Crystal, Symmetry, Case, Functional, Remark, Result, measured
Sn7GeO16, Immm, -, HSE06, -, electronic permittivity 3.94; refractive index 1.98; birefringence 0.094; reflectance below the gap 0.109; electronic polarisability 33.3 Å³ per formula unit, -
Ca₂Cu₂As₃, "Cmcm, No. 63", -, r2SCAN, -, wavelength (dip in reflectance) 670 nm; reflectance (dip in reflectance) 22 %, -
NiHfF₆, "R3̄, No. 148", -, r2SCAN+U, -, rms displacement along one axis at 0 K (Ni) 0.040 Å; rms displacement along one axis at 0 K (Hf) 0.031 Å; rms displacement along one axis at 0 K (F) 0.066 Å, -
Cu₅SnO₄(BO₃)₂, "P2₁/c, No. 14", -, r2SCAN, -, energy above hull 43 meV/atom; cohesive energy 4.95 eV/atom; density 5.50 g/cm³; formation energy with spin-orbit coupling -1.424 eV/atom, -
Ti₂RhPdGa₂, "P6̄m2, No. 187", -, r2SCAN, -, "electrons per atom (filled shells, Ga 4s) 1.2; band centre from the Fermi level (filled shells, Ga 4s) -7.44 eV; electrons per atom (filled shells, Ga 4p) 2.4; band centre from the Fermi level (filled shells, Ga 4p) -3.36 eV", -
TmHO, P21/c, -, HSE06, 4f levels left out, calculated least direct gap 5.03 eV; calculated band gap with spin-orbit coupling 4.86 eV, -
Li₈Hg₃, "R3̄m, No. 166", -, r2SCAN, -, width of hyperbolic range 0.00 eV; mean interband ε2 from 800 to 2500 nm 31, -
monoclinic wolframite-type copper(II) tungstate(011), "P2/c, No. 13", "O-terminated, with Cu beneath, from the bulk band edges", HSE06, -, surface electron affinity 4.16 eV, -
MgNi₃(P₂O₇)₂, "P2₁/c, No. 14", -, r2SCAN+U, -, elastic constant (C46) -3.2 GPa, -
Ba₂Pd₅Ge₄, "Cmce, No. 64", -, r2SCAN, -, colour CIELAB (L*) 72; colour CIELAB (a*) 2; colour CIELAB (b*) 6; colour CIELAB (C*) 6, -
MgSb4Te7, P-3m1, -, r2SCAN+rVV10, -, formation energy -0.27 eV per atom, -
Nb₅Se₂S₂, "C2/m, No. 12", -, r2SCAN, -, density 7.02 g/cm³; energy above competing phases 17 meV/atom; cohesive energy 5.71 eV/atom; states at Fermi level 0.52 per eV per atom, -
GaAl₂P₃, "Cc, No. 9", -, r2SCAN, -, highest polar longitudinal frequency 484 cm-1, -
Pb₃GeSi₁₀, "R3m, No. 160", -, r2SCAN-L, -, density of states within about 0.4 eV of the Fermi level 0.122 states/eV per atom, -
Ca₂V₂O₇(O₂), "C2/c, No. 15", "(111̄) surface, Ca-terminated, with 2 O beneath, from the bulk band edges", HSE06, -, surface ionization energy 6.71 eV, -
gillespite-type BaCrSi₄O₁₀, -, -, r2SCAN+U, -, volume 14.4 Å³ per atom, volume 14.23 Å³/atom (diffraction)
La₂Pt₃Ge, "Pmm2, No. 25", -, r2SCAN, -, states at the Fermi level 0.49 per eV per atom, -
Nb2GeB, P63/mmc, -, r2SCAN, -, quadrupole coupling size (Ge) 67.7 MHz; highest NQR line (Ge) 11.3 MHz; field gradient Vzz (B) -0.13 ×10²¹ V/m²; field gradient's asymmetry (B) 0.00; quadrupole coupling size (B) 0.126 MHz; highest NQR line (B) 0.063 MHz, -
MnVCo₆Ga₄, "C2/m, No. 12", -, PBEsol+SOC, -, net magnetic moment 0.52 μB per atom, -
Ag₂MgTiS₄, "I4̄, No. 82", -, HSE06, -, calculated band gap 2.38 eV, -
rhombohedral LaAlO3, R-3c, N on O's site next to a vacancy of Al, PBE0, the host may rearrange around v_Al(-1), binding energy (positive if they attract) (N_O(+3) + v_Al(-1) → N_O–v_Al(+2)) 5.89 eV, -
CsLi₁₁B₂P₂(PO₄)₄, "Imm2, No. 44", -, r2SCAN+rVV10, -, net magnetic moment 0.00 μB per atom, -
Y₃Co₂Ga, "P4/mmm, No. 123", "-2.25% (001) biaxial strain, out-of-plane dimension fixed", PBEsol+DMFT, -, largest lasting moment of a d shell in the paramagnet 0.533 μB; largest instantaneous moment of a d shell 1.511 μB; mass enhancement of the quasiparticles 1.998, -
B2 ZrZn(111), -, -, r2SCAN, -, surface energy 1.94 J/m², -
amorphous Ta₀.₉Sc₀.₁O₂.₄ on a gallium nitride substrate, -, -, r2SCAN, a learned potential made the glass, insulator density 6.589 g/cm³; insulator's optical permittivity 3.896, -
Ba₆Au₃Sn, "P2₁/m, No. 11", -, r2SCAN, -, field gradient Vzz (Sn) 8.53 ×10²¹ V/m²; field gradient's asymmetry (Sn) 0.91, -
Ag₃VCl₇, "Cm, No. 8", -, r2SCAN+U+rVV10 shifted to the HSE06 gap, -, calculated onset above band gap 0.10 eV; onset of direct absorption at 10 per μm 1.57 eV; direct absorption at 589 nm 26 per μm; efficiency of an ideal solar cell 0.5 μm thick by direct absorption 30.5 %, -
SrYAgSe₃, "Cmcm, No. 63", -, r2SCAN, without LO-TO splitting, highest zone-center phonon frequency 191 cm⁻¹, -
ordered In₁.₅Ga₀.₅O₃, "R3̄, No. 148", "Mg(Ga), 3a site at (0, 0, 0)", r2SCAN with HSE06 band edges, -, transition level above valence band (0/-1) 0.74 eV; transition level below conduction band (0/-1) 2.25 eV, -
Zr₃Ta₂C₅, "R3̄m, No. 166", -, r2SCAN, "metallic, and in good metals electrons carry most of the heat", electronic thermal conductivity by Wiedemann Franz at 300 K 32 W/(m K); bulk over shear modulus 1.34; longitudinal sound speed 7.58 km/s; transverse sound speed 4.64 km/s; mean sound speed 5.12 km/s; Debye temperature 663 K; minimum lattice thermal conductivity 1.8 W/(m K), -
sodium monouranate (Na₂UO₄), "C2/m, No. 12", -, r2SCAN+rVV10, -, net magnetic moment 0.00 μB per atom, -
TeSe₂, "P3̄m1, No. 164", -, HSE06+D3, -, calculated least direct gap 0.06 eV; calculated band gap with spin-orbit coupling 0.16 eV; density 6.25 g/cm³; energy above competing phases 42 meV/atom, -